{"compound": "rock-salt LaP", "space_group": "Fm-3m", "lab value": "volume 27.34 Å³/atom (diffraction)", "method": "BLYP", "mean atomic volume [Å³ per atom]": 29}
{"compound": "Cs2NiAs2", "space_group": "C2/m, No. 12", "method": "r2SCAN meta-GGA", "D_calc [g/cm^3]": 4.60, "decomposition energy (negative if stable) [meV atom⁻¹]": 41, "cohesive energy (E_coh) [eV per atom]": 2.86}
{"compound": "HfReP", "space_group": "P-62m, No. 189", "method": "r2SCAN meta-GGA", "E_form [eV per atom]": -0.9}
{"compound": "V", "space_group": "Im-3m, No. 229", "system": "+1% [001] uniaxial strain", "method": "r2SCAN meta-GGA", "ρλ figure of merit for basal-plane transport [10⁻¹⁶ Ω m²]": 3.499, "ρλ along the c-axis [10⁻¹⁶ Ω m²]": 3.560, "energy relative to the unstrained structure [meV atom⁻¹]": 0.577, "uniaxial stress (+ tensile, − compressive) [GPa]": 1.501}
{"compound": "MoSeTe", "space_group": "Pm, No. 6", "system": "nanosheet, N = 2 layers", "method": "PBE+D3(BJ)", "energy of cleavage [J/m2]": 0.5}
{"compound": "ScInGa2O6", "space_group": "R3, No. 146", "method": "DFT (PBEsol)", "VRH shear modulus G [GPa]": 75.25, "isotropic Young's modulus in the Voigt–Reuss–Hill (VRH) scheme [GPa]": 198.3, "elastic constant C11 [GPa]": 325.0, "elastic constant C12 [GPa]": 165.5, "elastic constant C13 [GPa]": 110.5, "elastic constant C33 [GPa]": 243.7}
{"compound": "CoThI5F", "space_group": "P1, No. 1", "method": "r²SCAN+U", "magnetization M [μ_B/atom]": 0.0}
{"compound": "LaAgSb2", "space_group": "P4/nmm", "method": "DFT (PBEsol)", "VRH shear modulus G [GPa]": 35.67, "isotropic Young's modulus in the Voigt–Reuss–Hill (VRH) scheme [GPa]": 91.58, "elastic constant C11 [GPa]": 120.8, "elastic constant C12 [GPa]": 57.19, "elastic constant C13 [GPa]": 53.36, "elastic constant C33 [GPa]": 80.98}
{"compound": "pyrochlore Sc2Ge2O7", "method": "G₀W₀@r²SCAN, before the exciton", "computed fundamental gap from G0W0 without electron–hole interaction [eV]": 6.44}
{"compound": "ZrCo3B2", "space_group": "P6/mmm, No. 191", "method": "r2SCAN meta-GGA", "D_calc [g/cm^3]": 7.90, "decomposition energy (negative if stable) [meV atom⁻¹]": 57, "cohesive energy (E_coh) [eV per atom]": 5.85, "electronic density of states at the Fermi level N(EF) [per eV per atom]": 0.49}
{"compound": "BaCaSn", "space_group": "Pnma", "method": "r2SCAN meta-GGA", "remark": "without LO-TO splitting", "ω_max(Γ) [1/cm]": 172}
{"compound": "FeNbO4", "space_group": "C2/m, No. 12", "method": "r²SCAN+U", "bulk elastic modulus [GPa]": 177}